Calculated properties

| Compound | Space group | System | experiment | Method | Remark | ε(0) |
|---|---|---|---|---|---|---|
| Al4SiGe3P4 | Cm | -1% biaxial strain in the (001) plane | - | r²SCAN | doubtful | 11.0 |
| InAl3P3As | Pmm2 | -0.75% biaxial strain in the (001) plane | - | GGA-PBEsol | - | 11.5 |
| TeO3 | R-3c | - | - | r²SCAN | - | 12.6 |
| Ba2Mn(OH)6 | P21/c | - | - | r2SCAN+U and HSE06 | - | 14.1 |
| Dy3CuSiS7 | P63 | - | - | r²SCAN | - | 15.2 |
| Li2LaYTe4 | P2/m | - | - | GGA-PBEsol | doubtful | 20.7 |
| Ga4SnSb2Se | I-42m | - | - | r2SCAN and r2SCAN+rVV10 | - | 18.1 |
| Co(N2H5)2(SO4)2 | P-1 | - | - | r2SCAN+U+rVV10 and HSE06 | - | 5.9 |
| Ca2SF2 | P-3m1 | - | - | r²SCAN | - | 8.7 |
| HfTeSe4 | C2/m | - | - | r2SCAN and r2SCAN+rVV10 | - | 56.2 |
| rock salt SrSe | - | - | static permittivity = 8.5 | revPBE | - | 12.5 |
| MgBe3Se4 | P-43m | - | - | GGA-PBEsol | - | 8.2 |
| Ba5P4 | Pnma | - | - | r2SCAN and r2SCAN+rVV10 | - | 21.9 |
| vacancy-ordered double perovskite Cs2WCl6 | - | - | - | r2SCAN+U+rVV10 and HSE06 | - | 5.1 |
| Fe2BP3O12 | P63/m | - | - | r2SCAN+U and HSE06 | - | 7.7 |
| K3AlP2 | Ibam | - | - | r2SCAN+D4 | - | 10.0 |
| H8NC3Cl | P21/c | +2.4% uniaxial strain along [010], other dimensions held | - | r²SCAN | - | 4.1 |
| ZnSiO3 | Ibam | - | - | r²SCAN | - | 6.0 |
| rhombohedral KNbO3 | - | - | KNbO3 (perovskite, Amm2): static permittivity = 700 (298 K) | r2SCAN+D3(BJ)-ATM | - | 36.7 |
| SrCaSc2P2O2 | Pm | - | - | GGA-PBEsol | - | 12.7 |
| In2Al4P3As3 | P3m1 | on the lattice of Ga2Al4P3As3 | - | r2SCAN+D4 | - | 10.1 |
| ScAl2N3 | I-4m2 | - | - | GGA-PBEsol | - | 10.3 |
| CsYZnTe3 | Cmcm | - | - | r2SCAN and r2SCAN+rVV10 | - | 11.2 |
| Sb2Se3 | C2/m | - | Sb2Se3 (Pnma): static permittivity = 110 (approximate, at 10 GHz) | r2SCAN and r2SCAN+rVV10 | - | 75.7 |